DFT results

With DFT-r2SCAN, we obtain for Sr4Hf3SnO12 (P-1) (remark: without LO-TO splitting) a top zone-centre optical mode of 811 1/cm.

With DFT-r2SCAN, we obtain for CaNiGa2 (Cmcm) (remark: without LO-TO splitting) a top zone-centre optical mode of 231 1/cm.

With DFT (LDA), we obtain for D03 Fe$_3$Ga (at p = 6 GPa) (remark: without LO-TO splitting) a top zone-centre optical mode of 296 1/cm.

Calculations on AlSnTe$_3$ (P-31m) (+2% biaxial strain parallel to (0001)) with DFT (LDA) (remark: without LO-TO splitting) yield a top zone-centre optical mode of 266 1/cm.

With DFT-r2SCAN, we obtain for Ca5Ga6O14 (Cmc21) (remark: without LO-TO splitting) a top zone-centre optical mode of 786 1/cm.

Calculations on CdInPSe (R3m) with r2SCAN+rVV10 (remark: without LO-TO splitting) yield a top zone-centre optical mode of 307 1/cm.

With DFT-PBEsol, we obtain for Na$_2$TiCrS$_4$ (P2/m) (remark: doubtful; without LO-TO splitting) a top zone-centre optical mode of 368 1/cm.

Calculations on BiInGa$_2$S$_6$ (C2/c) with DFT-r2SCAN (remark: without LO-TO splitting) yield a top zone-centre optical mode of 382 1/cm.

In experiments on HgTe (zinc blende, F-43m), the highest zone-centre phonon is 116 cm⁻¹ (film, 1.5 K, resonant Raman scattering). With Stillinger-Weber (force field), we obtain for coloradoite (HgTe) (remark: without LO-TO splitting) a top zone-centre optical mode of 171 1/cm.

With DFT-r2SCAN, we obtain for Zn$_2$SbBr (I-42d) (remark: without LO-TO splitting) a top zone-centre optical mode of 244 1/cm.

With MACE-MPA-0 (machine-learned potential), we obtain for La$_2$RuGa$_{10}$ (I4/mmm) (remark: without LO-TO splitting) a top zone-centre optical mode of 239 1/cm.

With DFT-r2SCAN, we obtain for Ruddlesden–Popper Na$_2$Gd$_2$Ti$_3$O$_{10}$ (remark: has imaginary modes; without LO-TO splitting) a top zone-centre optical mode of 899 1/cm.

Calculations on Rh$_2$In$_3$ (P-3m1) with DFT-HSE06 (remark: without LO-TO splitting) yield a top zone-centre optical mode of 196 1/cm.

With DFT-r2SCAN, we obtain for MnRh2Te2Se2 (C2/m) (remark: without LO-TO splitting) a top zone-centre optical mode of 205 1/cm.

Calculations on C54 RuAl$_2$ (at p = 3 GPa) with PET-MAD-S 1.6 (machine-learned potential) (remark: without LO-TO splitting) yield a top zone-centre optical mode of 478 1/cm.

Calculations on Ba2BeN2 (I4/mmm) (-1.5% uniaxial strain along [100]) with PBEsol+D3(BJ) (remark: without LO-TO splitting) yield a top zone-centre optical mode of 1215 1/cm.

Calculations on Fr$_5$CuO$_2$Te (P4/mmm) (-3% biaxial strain parallel to (110)) with PET-MAD-S 1.6 (machine-learned potential) (remark: without LO-TO splitting) yield a top zone-centre optical mode of 667 1/cm.

With PET-OMat-S (machine-learned potential), we obtain for BaAgIn$_6$ (P4/mmm) (remark: without LO-TO splitting) a top zone-centre optical mode of 159 1/cm.

Calculations on ScHfZr$_3$ (Cm) (+2.4% biaxial strain parallel to (001)) with DFT-r2SCAN (remark: without LO-TO splitting) yield a top zone-centre optical mode of 190 1/cm.

Calculations on RuPdNi$_2$B$_2$ (Fmm2) with SevenNet-0 (machine-learned potential) (remark: without LO-TO splitting) yield a top zone-centre optical mode of 371 1/cm.

With DFT-r2SCAN, we obtain for Ba$_2$Cd$_6$BiSb (Amm2) (constrained to the Ba$_2$In$_6$BiSb lattice) (remark: without LO-TO splitting) a top zone-centre optical mode of 123 1/cm.

With DFT-PBEsol, we obtain for Y$_3$Zn$_2$Si (P4/mmm) (remark: without LO-TO splitting) a top zone-centre optical mode of 259 1/cm.

Calculations on SrRh$_2$O$_6$ (P-31m) with MACE-MPA-0 (machine-learned potential) (remark: without LO-TO splitting) yield a top zone-centre optical mode of 572 1/cm.

With DFT-r2SCAN, we obtain for AgBiSCl$_2$ (Cmcm) (remark: without LO-TO splitting) a top zone-centre optical mode of 310 1/cm.

Calculations on Ag3Fe(AsO4)2 (C2/m) with r2SCAN+U (remark: has imaginary modes; without LO-TO splitting) yield a top zone-centre optical mode of 842 1/cm.

Calculations on Cs$_2$PdH$_4$ (P4$_2$/mnm) with r2SCAN+rVV10 (remark: without LO-TO splitting) yield a top zone-centre optical mode of 1868 1/cm.

As measured, BaSi2 (orthorhombic, Pnma) has a highest zone-centre phonon of 486 cm⁻¹ (film, Raman microscopy). Calculations on EuGe2-type BaSi$_2$ (uniaxial [0001] strain of +2.4%, laterally clamped) with DFT-HSE06 (remark: without LO-TO splitting) yield a top zone-centre optical mode of 407 1/cm.

With r2SCAN+rVV10, we obtain for Ba$_6$TeS$_5$ (C2/m) (remark: without LO-TO splitting) a top zone-centre optical mode of 222 1/cm.

With DFT-PBEsol, we obtain for ordered Sc$_{0.875}$In$_{0.125}$N (P4/mmm) (remark: without LO-TO splitting) a top zone-centre optical mode of 609 1/cm.

With DFT-r2SCAN, we obtain for Zr$_2$S$_3$ (C2/m) (remark: has imaginary modes; without LO-TO splitting) a top zone-centre optical mode of 380 1/cm.

Calculations on RbYSSe (R3m) with DFT-PBEsol (remark: without LO-TO splitting) yield a top zone-centre optical mode of 252 1/cm.

With DFT-PBEsol, we obtain for YTaN$_2$O (Pmc2$_1$) (remark: without LO-TO splitting) a top zone-centre optical mode of 917 1/cm.